At the r²SCAN, harmonic level, double perovskite Ba2YSbO6 (Fm-3m) shows an ω_upper/ω_lower of the lowest phonon gap (r2SCAN, 1 if none) of 1.13, a r2SCAN ZPE of 55.0 meV atom⁻¹ and a phonon entropy at 298 K calculated with r2SCAN of 249 J/(mol K).
In the lab, SrMoO4 (I41/a) shows a linear thermal expansion coefficient of 11.5 10⁻⁶/K (powder, 298 to 1273 K, high-temperature X-ray diffraction), a Grüneisen parameter of 0.995 (298 K, Hill average from single-crystal elastic constants, ultrasonic pulse), a heat capacity of 116.2 J/(mol K) (300 K) and a standard entropy of 136.6 J/(mol K) (298.15 K, low-temperature calorimetry). According to DFT (PBEsol), scheelite-type SrMoO4 (I41/a) has an isotropically averaged linear thermal expansion coefficient (TEC) at 300 K of 12.53 ppm/K, a Grüneisen γ(300 K) of 1.216, an isobaric heat capacity at 300 K of 116.70 J/(mol K) and an absolute entropy at 298.15 K of 135.90 J/(mol K).
According to a learned potential, harmonic, on a structure that the potential relaxed and DFT didn't, ScBSe3 (R-3c) (element: B) has an upper edge divided by lower edge of the lowest-frequency gap in the phonon spectrum computed with a machine-learning force field (1 without a gap) of 1.06, a zero-point vibrational energy (ZPVE) from a machine-learning interatomic potential of 45.9 meV atom⁻¹, a vibrational contribution to the entropy at T = 298 K (ML potential) of 154.5 J/(mol K), an average vibrational frequency of B from a machine-learning potential of 588 cm^-1 and an rms displacement of B along one axis at 298 K from a machine-learned potential of 0.096 Å.
At the PBEsol, quasi-harmonic to first order, at constant pressure, with the electrons' part, if any level, YNiAl2 (Cmcm) shows a heat capacity at constant pressure at 300 K by PBEsol of 93.2 J/(mol K).
According to DFT (PBE), B1 yttrium monoselenide (YSe) has an isotropically averaged linear thermal expansion coefficient (TEC) at 300 K of 14.39 ppm/K, a Grüneisen γ(300 K) of 2.032, an isobaric heat capacity at 300 K of 50.02 J/(mol K) and an absolute entropy at 298.15 K of 78.78 J/(mol K).
According to DFT (PBEsol), TiSi2C3 (I-4m2) has a lowest ω_opt(Γ) (< 0 if imaginary) of 209.3 cm^-1, an isotropically averaged linear thermal expansion coefficient (TEC) at 300 K of 2.315 ppm/K, a Grüneisen γ(300 K) of 0.606, an isobaric heat capacity at 300 K of 92.70 J/(mol K) and an absolute entropy at 298.15 K of 69.00 J/(mol K).
When CuInTe2 (I-42d) at ambient pressure is measured, the linear thermal expansion coefficient is 7.1 10⁻⁶/K and the standard entropy is 180.8 J/(mol K) (298 K, integrated from measured Cp, low-temperature calorimetry). At the PET-OMAD-S (machine-learned potential) level, copper indium telluride (CuInTe2) (I-42d) (under 1.5 GPa) shows a lowest ω_opt(Γ) (< 0 if imaginary) of 42.54 cm^-1, an isotropically averaged linear thermal expansion coefficient (TEC) at 300 K of 4.724 ppm/K, a Grüneisen γ(300 K) of 0.574, an isobaric heat capacity at 300 K of 96.60 J/(mol K) and an absolute entropy at 298.15 K of 174.00 J/(mol K).
Experiment gives MgAu (Pm-3m) a heat capacity of 49.8 J/(mol K) (290 to 373 K, mean over 17-100 C). According to DFT (PBEsol), B2 MgAu has an isotropically averaged linear thermal expansion coefficient (TEC) at 300 K of 19.03 ppm/K, a Grüneisen γ(300 K) of 2.334, an isobaric heat capacity at 300 K of 49.46 J/(mol K) and an absolute entropy at 298.15 K of 80.34 J/(mol K).
In the lab, PbTe (Fm-3m) at ambient pressure shows a linear thermal expansion coefficient of 20.4 10⁻⁶/K (303 K), a heat capacity of 50.5 J/(mol K) (298 K) and a standard entropy of 27.6 cal/(mol K) (single crystal, 298 K). In the lab, PbTe (rocksalt, Fm-3m) at ambient pressure shows a Grüneisen parameter of 2.03 (X-ray diffraction). According to DFT (PBEsol), rock-salt PbTe (Fm-3m) (at 1 GPa) has an isotropically averaged linear thermal expansion coefficient (TEC) at 300 K of 15.52 ppm/K, a Grüneisen γ(300 K) of 1.847, an isobaric heat capacity at 300 K of 50.58 J/(mol K) and an absolute entropy at 298.15 K of 106.46 J/(mol K).
In the lab, Sc (P63/mmc) shows a linear thermal expansion coefficient of 10.2 10⁻⁶/K (α, polycrystal, 298 K), a Grüneisen parameter of 1.16 (hcp (α), 298 K), a heat capacity of 25.6 J/(mol K) (hcp) and a standard entropy of 34.78 J/(mol K) (298 K). According to DFT (PBEsol), hcp scandium (Sc) has a lowest ω_opt(Γ) (< 0 if imaginary) of 134.8 cm^-1, an isotropically averaged linear thermal expansion coefficient (TEC) at 300 K of 8.857 ppm/K, a Grüneisen γ(300 K) of 0.874, an isobaric heat capacity at 300 K of 25.10 J/(mol K) and an absolute entropy at 298.15 K of 34.01 J/(mol K).
At the DFT (PBEsol) level, GaAl2N3 (I-4m2) shows a lowest ω_opt(Γ) (< 0 if imaginary) of 210.6 cm^-1, an isotropically averaged linear thermal expansion coefficient (TEC) at 300 K of 3.342 ppm/K, a Grüneisen γ(300 K) of 0.797, an isobaric heat capacity at 300 K of 96.84 J/(mol K) and an absolute entropy at 298.15 K of 74.10 J/(mol K).
Measurements on RbBr (Fm-3m) at ambient pressure find a standard entropy of 110 J/(mol K) (298.15 K, evaluated compilation). Measurements on RbBr (fcc, Fm-3m) at ambient pressure find a heat capacity of 52.8 J/(mol K) (298 K). According to DFT (PBE), rock salt rubidium bromide (RbBr) (under 3 GPa) has an isobaric heat capacity at 300 K of 50.20 J/(mol K) and an absolute entropy at 298.15 K of 99.64 J/(mol K).
At the PET-MAD, harmonic (on a structure that the potential relaxed and DFT didn't) level, LiTl2CuI4 (I-42m) (element: Cu) shows an upper edge divided by lower edge of the lowest-frequency gap in the phonon spectrum computed with a machine-learning force field (1 without a gap) of 1.18, a zero-point vibrational energy (ZPVE) from a machine-learning interatomic potential of 15.5 meV atom⁻¹, a vibrational contribution to the entropy at T = 298 K (ML potential) of 440.8 J/(mol K), a constant-volume heat capacity C_V at 298 K (MLIP, harmonic approximation) of 195.2 J/(mol K), an average vibrational frequency of Cu from a machine-learning potential of 86 cm^-1 and an rms displacement of Cu along one axis at 298 K from a machine-learned potential of 0.198 Å.
At the DFT (PBEsol) level, TiTaC2 (R-3m) shows a lowest ω_opt(Γ) (< 0 if imaginary) of 191.6 cm^-1, an isotropically averaged linear thermal expansion coefficient (TEC) at 300 K of 5.275 ppm/K, a basal-plane linear expansion coefficient α_⊥ at 300 K of 5.039 ppm/K, a linear expansion coefficient α_∥c at 300 K of 5.747 ppm/K, a Grüneisen γ(300 K) of 1.683 and an isobaric heat capacity at 300 K of 72.12 J/(mol K).
At the DFT (PBEsol) level, layered LiRhO2 (R-3m) shows a lowest ω_opt(Γ) (< 0 if imaginary) of 147.8 cm^-1, an isotropically averaged linear thermal expansion coefficient (TEC) at 300 K of 15.70 ppm/K, a basal-plane linear expansion coefficient α_⊥ at 300 K of 10.34 ppm/K, a linear expansion coefficient α_∥c at 300 K of 26.44 ppm/K, a Grüneisen γ(300 K) of 1.721 and an isobaric heat capacity at 300 K of 79.28 J/(mol K).
At the harmonic phonons (r²SCAN+U, with PBEsol+U's Born charges) level, Li2CuCoO4 (P2/m) shows a first phononic bandgap edge ratio f_upper/f_lower from r2SCAN+U (1 when there is no gap) of 1, a zero-point vibrational energy (ZPVE) calculated with r2SCAN+U of 73.6 meV atom⁻¹, a r2SCAN+U vibrational entropy S_vib at 298 K of 114.4 J/(mol K) and a vibrational heat capacity C_v at 298 K from r2SCAN+U harmonic phonons of 147.2 J/(mol K).
According to PET-OMAD-S (machine-learned potential), zinc blende boron antimonide (BSb) has an isotropically averaged linear thermal expansion coefficient (TEC) at 300 K of 4.754 ppm/K, a Grüneisen γ(300 K) of 0.806, an isobaric heat capacity at 300 K of 37.80 J/(mol K) and an absolute entropy at 298.15 K of 43.58 J/(mol K).
At the PET-OMAD-S (machine-learned potential) level, GaAl2PAs2 (Cm) shows a lowest ω_opt(Γ) (< 0 if imaginary) of 78.63 cm^-1, an isotropically averaged linear thermal expansion coefficient (TEC) at 300 K of 3.673 ppm/K, a Grüneisen γ(300 K) of 0.470, an isobaric heat capacity at 300 K of 132.78 J/(mol K) and an absolute entropy at 298.15 K of 169.92 J/(mol K).
At the PET-OMAD-S (machine-learned potential) level, CdZnSSe (P3m1) shows a lowest ω_opt(Γ) (< 0 if imaginary) of 46.36 cm^-1, an isotropically averaged linear thermal expansion coefficient (TEC) at 300 K of 5.545 ppm/K, a basal-plane linear expansion coefficient α_⊥ at 300 K of 2.469 ppm/K, a linear expansion coefficient α_∥c at 300 K of 11.70 ppm/K, a Grüneisen γ(300 K) of 0.588 and an isobaric heat capacity at 300 K of 94.24 J/(mol K).
At the PBEsol, quasi-harmonic to first order, at constant pressure level, Sc2Hf5O13 (P1) shows a heat capacity at constant pressure at 300 K by PBEsol of 390 J/(mol K).
In the lab, BaO (B1, Fm-3m) at ambient pressure shows a linear thermal expansion coefficient of 17.8 10⁻⁶/K (293 to 1148 K). In the lab, BaO (Fm-3m) at ambient pressure shows a Grüneisen parameter of 1.56, a heat capacity of 47.8 J/(mol K) (298 K) and a standard entropy of 70.42 J/(mol K) (298 K). According to DFT-LDA, B1 barium oxide (BaO) (under 1.5 GPa) has an isotropically averaged linear thermal expansion coefficient (TEC) at 300 K of 10.50 ppm/K, a Grüneisen γ(300 K) of 1.517, an isobaric heat capacity at 300 K of 47.32 J/(mol K) and an absolute entropy at 298.15 K of 69.32 J/(mol K).
As measured, NaCo2O4 (P63/mmc) has a Sommerfeld coefficient of 49.98 mJ/(mol K²) (approximate value). According to PBEsol+DMFT at 600 K with no U on the anions, paramagnetic, NaCo2O4 (Pmmn) (double counting: following, kelvin: 600) has a gap in the paramagnetic DMFT spectral function of 0.0 eV, a DMFT mass enhancement 1/Z of 1.5, a DMFT electronic specific heat coefficient per formula unit of 28.0 mJ/(mol K²), a largest PM-state long-lived site magnetic moment along one axis calculated with DMFT of 0.3 Bohr magnetons and a largest equal-time local moment along one axis in DMFT of 1.34 Bohr magnetons.
At the a learned potential, harmonic, on a structure that the potential relaxed and DFT didn't level, O3-sodium cobalt oxide (NaCoO2) shows an upper edge divided by lower edge of the lowest-frequency gap in the phonon spectrum computed with a machine-learning force field (1 without a gap) of 1.07, a zero-point vibrational energy (ZPVE) from a machine-learning interatomic potential of 75.9 meV atom⁻¹ and a vibrational contribution to the entropy at T = 298 K (ML potential) of 57.2 J/(mol K).
At the DFT (PBEsol) level, LiZn3 (P63/mmc) shows an isotropically averaged linear thermal expansion coefficient (TEC) at 300 K of 23.53 ppm/K, a Grüneisen γ(300 K) of 1.789, an isobaric heat capacity at 300 K of 95.32 J/(mol K) and an absolute entropy at 298.15 K of 129.16 J/(mol K).